The element gallium (Ga) has an ionization potential of 579 kJ/mol.

The ionization potential of thallium (Tl) is 589 kJ/mol.

For dysprosium (Dy), the ionization potential is 573 kJ/mol.

The ionization potential of promethium (Pm) is 539 kJ/mol.

Tables give the ionization potential of mercury (Hg) as 1007 kJ/mol.

The measured ionization potential of beryllium (Be) is 900 kJ/mol.

Bromine (Br)'s ionization potential is 1140 kJ/mol.

In the gas phase, palladium (Pd) has an ionization potential of 804 kJ/mol as a free atom.

What is the ionization potential of niobium (Nb)? It is 652 kJ/mol.

For technetium (Tc), the ionization potential is 687 kJ/mol.